First-principles data

TiNi15Sn4 (space group #123) by r2SCAN → mean Bader charge (Ti) 1.46 e, mean Bader charge (Ni) -0.25 e, mean Bader charge (Sn) 0.57 e
(110) tetragonal barium carbide surface by r2SCAN+rVV10 → surface ionization energy 4.41 eV
TiNi3Ge2 (space group #194) by r2SCAN → volume 12.6 Å³/atom
(100) Sr3YMg4 surface (space group #123), Sr3Y termination above 4 Mg and, on the other side, 4 Mg termination above Sr3Y by r2SCAN → mean surface energy 0.69 J/m², mean tensile surface stress averaged over directions 0.5 N/m
tellurium (Te) (space group #148) by r2SCAN+rVV10 (remark: without LO-TO splitting) → top optical phonon 131 cm-1; vs experiment: Te (trigonal, P3121): highest zone-centre phonon 140 cm⁻¹ (300 K, Raman scattering)
SrRuGa (space group #129) by r2SCAN → states at the Fermi level per eV per atom of its element (Sr 4d) 0.39, states at the Fermi level per eV per atom of its element (Ru 4d) 0.69, states at the Fermi level per eV per atom of its element (Ga 4s) 0.043, states at the Fermi level per eV per atom of its element (Ga 4p) 0.40
Cu2MgO4 (space group #88), F replacing O, in equilibrium with the host's decomposition products by r2SCAN with HSE06 band edges (remark: further charges may be stable) → formation energy with Fermi level in mid gap 0.79 eV
cubic ZnS(110) on top of orthorhombic Ta3N5(001), coincidence cell 2 by r2SCAN+rVV10 with HSE06 band edges → valence offset (film less substrate) -0.381 eV, conduction offset (film less substrate) 0.788 eV
HfTa3C4 (space group #221) by PBEsol → energy of formation -0.78 eV/atom
minrecordite (CaZn(CO3)2), Ca vacancy defect, optimal growth conditions for forming the defect by r2SCAN with HSE06 band edges → formation energy with Fermi level at valence band top (charge +2) 2.61 eV, formation energy with Fermi level at valence band top (charge 0) 4.58 eV, formation energy with Fermi level at valence band top (charge -1) 4.61 eV, formation energy with Fermi level at valence band top (charge -2) 6.65 eV
Y3Zn2In2 (space group #12) by r2SCAN → interband ε2 (3 eV) 9.2, interband ε2 (5 eV) 9.6
Ba2AlRuO6 (space group #166), at T = 300 K by r2SCAN → lattice thermal conductivity (a) 4.7 W/(m K), lattice thermal conductivity (b) 4.7 W/(m K), lattice thermal conductivity (c) 5.9 W/(m K)
CuSbS3 (space group R-3) by r2SCAN + SOC → valence spin splitting 0.00 meV, valence spin splitting coefficient α 0.00 eV Å, conduction spin splitting 0.00 meV, conduction spin splitting coefficient α 0.00 eV Å
amorphous aluminum-silicon-oxygen (25 at.% Al, 12.5 at.% Si and 62.5 at.% O), H replacing O by HSE06 (remark: this method missed its lab check; a learned potential made the glass; HSE06 spreads holes too much in silica) → standard deviation over sites of the vertical level above valence band (charge 0 to +1) 0.21 eV
ScTiZr6Cu4 (space group #107), (001) plane strained biaxially by +1.2% by PBEsol → density of states within about 0.4 eV of the Fermi level 0.758 states/eV per atom, energy relative to the unstrained cell 2.111 meV/atom, mean in-plane stress, positive in tension 1.563 GPa
Cd5TeS4 (space group I-4m2), (1110) surface, ending in Cd5TeS4 over Cd5TeS4, from the bulk band edges by HSE06 → surface electron affinity 4.53 eV
Ba4CuIr2O9 (space group P1) by r2SCAN → net moment 0.00 μB/atom
La6CoSn2 (space group #38) by r2SCAN → largest atomic moment 1.57 μB, magnetisation 0.00 T, size of the spin polarisation at Fermi level 0.00 %, lead of parallel spins over the best other order -7 meV per magnetic atom
yellow mercuric iodide (space group #36) by r2SCAN+rVV10 → volume 39.2 Å³/atom; vs experiment: volume 40.75 Å³/atom (diffraction)
La2ZrFe9 (space group #166) by r2SCAN → energy of formation 0.12 eV/atom
HfCu3S4 (space group #215) by PBEsol → bulk modulus 37 GPa
RaSm2Mn2O7 (space group #139) by HSE06 (remark: 4f levels left out) → calculated gap of one spin 4.20 eV
Sr2PdCuN (space group #123) by r2SCAN → mean Bader basin volume (Sr) 18.6 Å³, mean Bader basin volume (Pd) 33.6 Å³, mean Bader basin volume (Cu) 17.9 Å³, mean Bader basin volume (N) 15.0 Å³
LaCu3O2(CO3) (space group P21/c) by r2SCAN+rVV10 → volume 12.3 Å³/atom